DFT results

1. MgPt5Te in P4/mmm: DFT (r2SCAN) volume 17.1 Å³ per atom
2. Al2Se2S in Imm2: r2SCAN+rVV10 volume 23.8 Å³ per atom
3. La4TaAs2Te in P2/m: HSE12 volume 30.7 Å³ per atom
4. CsH2PO4 in P2_1/m: BLYP volume 16.2 Å³ per atom; vs expt.: volume = 14.67 Å³/atom (diffraction)
5. Ca2ScTaN4 in P2/m: DFT (r2SCAN) volume 12.4 Å³ per atom
6. Sr2Hf3O8 in C2/m, under 1.5 GPa: DFT (r2SCAN) volume 15.0 Å³ per atom
7. TiVC2 in Pmmn: DFT (r2SCAN) volume 9.5 Å³ per atom
8. KSb3O4Cl2 in Amm2: DFT (r2SCAN) volume 18.4 Å³ per atom
9. Cu2CdGeSe3S in Cm: r2SCAN+rVV10 volume 21.9 Å³ per atom
10. Fe3Ni4Pt4 in Immm: DFT (r2SCAN) volume 12.9 Å³ per atom
11. Sc6Ru4FeCo in Pmma, 2 + 2 superlattice: PET-OMat-S (machine-learned potential) volume 16.3 Å³ per atom
12. Rh6ZnAl5 in Cmmm: DFT (r2SCAN) volume 13.2 Å³ per atom
13. La3YSb4Te4 in Pm: r2SCAN+rVV10 volume 30.5 Å³ per atom
14. Zn3CdSb8 in P1: PET-OMat-S (machine-learned potential) volume 33.7 Å³ per atom
15. Li2CdSnS4 in I-42m, biaxial ε∥ = +3%, (001) plane: DFT (r2SCAN) volume 23.0 Å³ per atom; vs expt.: unstrained Li2CdSnS4 (Pmn21): volume = 22.48 Å³/atom (296 K, diffraction)
16. BaRuIn3 in Pm-3m: DFT (PBEsol) volume 27.2 Å³ per atom
17. alpha-nitrogen (N): vdW-DF volume 20.4 Å³ per atom
18. BiInTe in P-3m1: optB86b-vdW volume 37.6 Å³ per atom
19. SrGeO2 in Pnma: DFT (r2SCAN) volume 17.8 Å³ per atom
20. AgIn2AsS2 in I-4m2, under 2 GPa: DFT-LDA volume 23.8 Å³ per atom
21. ScRhH6 in R-3m: DFT (PBEsol) volume 7.0 Å³ per atom
22. NbNi3 in R-3m: DFT (PBEsol) volume 11.9 Å³ per atom; vs expt.: NbNi3 (Pmmn): volume = 12.32 Å³/atom (diffraction)
23. Ge2Bi2Te3Se3 in Cm: MACE-MPA-0+D3(BJ) (machine-learned potential) volume 30.0 Å³ per atom
24. Ba3As2Bi in P-62m: rMS-RPBEl volume 40.4 Å³ per atom